DFT results

r2SCAN+U+rVV10 gives the (120) facet of orthorhombic Ni3(AsO4)2 a surface energy γ of 1.49 J/m^2.

Experiment gives unstrained SrO2 (I4/mmm) a volume of 13.76 Å³/atom (diffraction). TM gives SrO2 (Cmcm) (ε_[001] = +2.25%, uniaxial) (remark: doubtful: it relaxed to a cell whose proportions differ from the given one's by over 8%) a mean atomic volume of 17.4 Å3/atom.

r2SCAN meta-GGA gives Mg3ZrCd4 (P4/mmm) an absorptive part of the interband relative permittivity at 3 eV of 19 and an absorptive part of the interband relative permittivity at 5 eV of 3.0.

r2SCAN+rVV10 predicts that CuMgCl3 (P2_1/m) has a shortest Cu–Cl bond length of 2.21 Å and a shortest Mg–Cl bond length of 2.49 Å.

r2SCAN meta-GGA gives La3ScIr8 (R3m) a closest Ir–Ir contact distance of 2.64 Å, a shortest Sc–Ir bond length of 3.07 Å and a shortest La–Ir bond length of 3.09 Å.

Measurements on unstrained Cu3N (anti-ReO3, Pm-3m) find an optical gap of 1.92 eV (UV-vis absorption). HSE06 hybrid DFT predicts that cubic Cu3N (ε_[111] = +3%, uniaxial) has a theoretical VBM–CBM gap of 0.91 eV.

r2SCAN+rVV10 predicts that the (010) facet of BaPt3Zn2 (Cmmm) has a work function φ of 2.65 eV.

r2SCAN meta-GGA gives W2Ni3Si (P63/mmc) an EFG Vzz (Si) of -1.73 ×10²¹ V/m² and a η of the EFG at Si of 0.00.

r2SCAN+rVV10 predicts that C7H5Cl6OSb (P2_1/m) has a 2p-projected electron count per C site in the occupied bands of 2.7, a centroid of the occupied C 2p PDOS (E_VBM = 0) of -4.13 eV, a 2p-projected electron count per O site in the occupied bands of 4.6, a centroid of the occupied O 2p PDOS (E_VBM = 0) of -4.58 eV, a 3p-projected electron count per Cl site in the occupied bands of 5.3 and a centroid of the occupied Cl 3p PDOS (E_VBM = 0) of -1.90 eV.

r2SCAN meta-GGA predicts that AgScSeS (Cm) has an enthalpy of formation of -1.35 eV/atom.

r2SCAN+U predicts that Fe5O4F8 (Cmmm) has a density of states effective mass for electrons of 2.6 m_0, a Nc at 300 K of 1e+20 cm⁻³, a CB1–CB2 separation within the CBM spin channel of 1.71 eV, an absolute energy difference between the majority- and minority-spin conduction band edges of 1.30 eV, an effective mass (holes) of 1.6 m_0 and a density of states effective mass of holes of 3.4 m_0.

r2SCAN+U+rVV10 gives C5H6N2NiO6 (P-1) an elastic stiffness constant C24 of -12.1 GPa, an elastic stiffness constant C25 of -10.3 GPa, an elastic stiffness constant C26 of 2.8 GPa, an elastic stiffness constant C34 of -59.5 GPa, an elastic stiffness constant C35 of -25.2 GPa and an elastic stiffness constant C36 of 5.5 GPa.